DFT results

We ran r2SCAN on Ag$_{10}$In$_3$ (P6$_3$/m) and found that its ΔE$_{hull}$ is 0.0 meV per atom, its cohesive energy E$_c$ is 2.81 eV atom⁻¹, its Fermi-level density of states is 0.29 per eV per atom, its unenhanced Sommerfeld coefficient γ is 9.0 mJ/(mol K²) and its volumetric mass density is 9.97 g cm⁻³.

When Hf$_4$Co$_2$In$_3$Ga$_2$ (P2/m) is calculated with r2SCAN, the ΔE$_{hull}$ is 33 meV per atom, the cohesive energy E$_c$ is 4.73 eV atom⁻¹, the Fermi-level density of states is 0.32 per eV per atom, the unenhanced Sommerfeld coefficient γ is 8.2 mJ/(mol K²), the volumetric mass density is 10.66 g cm⁻³ and the DFT+SOC formation energy is -0.395 eV atom⁻¹.

When LaY$_5$Rh$_6$ (Immm) is calculated with r2SCAN, the ΔE$_{hull}$ is 41 meV per atom, the cohesive energy E$_c$ is 5.59 eV atom⁻¹, the Fermi-level density of states is 0.51 per eV per atom, the unenhanced Sommerfeld coefficient γ is 14.4 mJ/(mol K²) and the volumetric mass density is 8.13 g cm⁻³.

We ran r2SCAN on BaCa$_2$MgRh (P4/mmm) and found that its ΔE$_{hull}$ is 59 meV per atom, its cohesive energy E$_c$ is 2.89 eV atom⁻¹, its Fermi-level density of states is 0.74 per eV per atom, its unenhanced Sommerfeld coefficient γ is 8.70 mJ/(mol K²) and its volumetric mass density is 3.48 g cm⁻³.

We ran r2SCAN on Ti$_8$Nb$_2$Ir (C2/m) and found that its ΔE$_{hull}$ is 22 meV per atom, its cohesive energy E$_c$ is 5.42 eV atom⁻¹, its Fermi-level density of states is 1.04 per eV per atom, its unenhanced Sommerfeld coefficient γ is 27.0 mJ/(mol K²), its volumetric mass density is 6.81 g cm⁻³ and its DFT+SOC formation energy is -0.201 eV atom⁻¹.

We ran r2SCAN on Ca$_3$NiSn$_3$ (C2/m) and found that its ΔE$_{hull}$ is 0.0 meV per atom, its cohesive energy E$_c$ is 3.60 eV atom⁻¹, its Fermi-level density of states is 0.36 per eV per atom, its unenhanced Sommerfeld coefficient γ is 5.95 mJ/(mol K²), its volumetric mass density is 4.85 g cm⁻³ and its DFT+SOC formation energy is -0.647 eV atom⁻¹.

When SrSb$_3$Te$_6$ (P2$_1$/m) is calculated with r2SCAN+rVV10, the ΔE$_{hull}$ is 65 meV per atom, the cohesive energy E$_c$ is 2.97 eV atom⁻¹, the Fermi-level density of states is 0.36 per eV per atom, the unenhanced Sommerfeld coefficient γ is 8.6 mJ/(mol K²), the volumetric mass density is 5.90 g cm⁻³ and the DFT+SOC formation energy is -0.434 eV atom⁻¹.

We ran r2SCAN on MgTiIrIn (P4mm) and found that its ΔE$_{hull}$ is 18 meV per atom, its cohesive energy E$_c$ is 4.52 eV atom⁻¹, its Fermi-level density of states is 0.14 per eV per atom, its unenhanced Sommerfeld coefficient γ is 1.32 mJ/(mol K²), its volumetric mass density is 8.88 g cm⁻³ and its DFT+SOC formation energy is -0.527 eV atom⁻¹.

When Hf5Ru6Ga (Immm) is calculated with r2SCAN, the ΔE$_{hull}$ is 0.0 meV per atom, the cohesive energy E$_c$ is 6.84 eV atom⁻¹, the Fermi-level density of states is 0.20 per eV per atom, the unenhanced Sommerfeld coefficient γ is 5.8 mJ/(mol K²), the volumetric mass density is 13.32 g cm⁻³ and the DFT+SOC formation energy is -0.817 eV atom⁻¹.

When Pd$_2$Pt$_3$Ga$_8$ (Cmmm) is calculated with r2SCAN, the ΔE$_{hull}$ is 101 meV per atom, the cohesive energy E$_c$ is 4.23 eV atom⁻¹, the Fermi-level density of states is 0.36 per eV per atom, the unenhanced Sommerfeld coefficient γ is 11.0 mJ/(mol K²), the volumetric mass density is 10.47 g cm⁻³ and the DFT+SOC formation energy is -0.523 eV atom⁻¹.

When Sc3PdGa2AlGe2 (Amm2) is calculated with r2SCAN, the ΔE$_{hull}$ is 15 meV per atom, the cohesive energy E$_c$ is 4.49 eV atom⁻¹, the Fermi-level density of states is 0.37 per eV per atom, the unenhanced Sommerfeld coefficient γ is 7.92 mJ/(mol K²) and the volumetric mass density is 5.86 g cm⁻³.

When Sc$_5$Pb$_3$ (P6$_3$/mcm) is calculated with r2SCAN, the ΔE$_{hull}$ is 0.0 meV per atom, the cohesive energy E$_c$ is 4.17 eV atom⁻¹, the Fermi-level density of states is 0.57 per eV per atom, the unenhanced Sommerfeld coefficient γ is 10.64 mJ/(mol K²), the volumetric mass density is 7.24 g cm⁻³ and the DFT+SOC formation energy is -0.613 eV atom⁻¹. When it is measured, the formation enthalpy is -490.4 kJ/mol, or -0.6353 eV/atom (high-temperature direct synthesis calorimetry).